Simulation summary

Crystal	Space group	Case	Method	Remark	Result	lab value
Ga2 Pt2 Sr1 Zr1	P3̄m1	-	r2SCAN	-	bulk modulus 91 GPa	-
B1 P1 Ru2 Sr1	I4mm	-	r2SCAN	-	bulk modulus 95 GPa	-
Cl4 Li1 U1	I4₁/a	-	r2SCAN+U	-	per-atom electron population of the occupied U(6d) states 1.6; per-atom electron population of the occupied U(5f) states 3.2; mean energy of the filled uranium 5f states measured from the valence band edge -0.17 eV; per-atom electron population of the occupied Cl(3p) states 5.5; mean energy of the filled chlorine 3p states measured from the valence band edge -4.07 eV	-
Ba2 S4 Te1	P2₁/m	-	r2SCAN	-	a 7.231 Å; b lattice parameter 6.677 Å; unit cell dimension c 9.053 Å	-
C54 TiGe2	Fddd	neutral Ti vacancy, Ti-rich	r2SCAN	-	unrelaxed defect formation energy 3.44 eV; Δμ_tot 0.0 Bohr magnetons	-
Cu2 Hg1 Pb1 S4	I4̄2m	at 1 GPa	SevenNet-0 (machine-learned potential)	without LO-TO splitting	top zone-centre optical mode 266 cm^-1	-
K2 Se2 Zn1	Ibam	-	r2SCAN+rVV10	-	net magnetic moment μ 0.00 Bohr magnetons per atom	-
As4 Hf1 Ni3 Pd1 Zr2	Pm	-	r2SCAN	-	orbital-resolved DOS at EF for Hf 5d (eV⁻¹ per Hf atom) 0.18; orbital-resolved DOS at EF for Zr 4d (eV⁻¹ per Zr atom) 0.20; orbital-resolved DOS at EF for Ni 3d (eV⁻¹ per Ni atom) 0.16; orbital-resolved DOS at EF for Pd 4d (eV⁻¹ per Pd atom) 0.064; orbital-resolved DOS at EF for As 4s (eV⁻¹ per As atom) 0.004; orbital-resolved DOS at EF for As 4p (eV⁻¹ per As atom) 0.065	-
C₂₆H₃₂N₂	P1̄	-	r2SCAN+rVV10	-	hole effective mass at 4 degrees from the crystallographic c direction 4.3 m_0; mh* at 4° from [11̄0] 10 m_0	-
C13H8BrNOS	P21	-	r2SCAN+rVV10	-	ΔE_hull 317 meV/atom; cohesive energy per atom 5.23 eV per atom; ρ_calc 1.84 g/cc	-
C₂₆H₁₄Cl₂N₂O₄	P1̄	-	r2SCAN+rVV10	-	abs(CQ) for Cl 68.1 MHz; frequency of the uppermost Cl NQR line 34.1 MHz	-
B4 Rh5 Sr2	Cmmm	-	PBEsol	-	atomic volume 14.0 Å³ per atom	B4 Rh5 Sr2 (Fmmm): volume 14.64 Å³/atom (diffraction)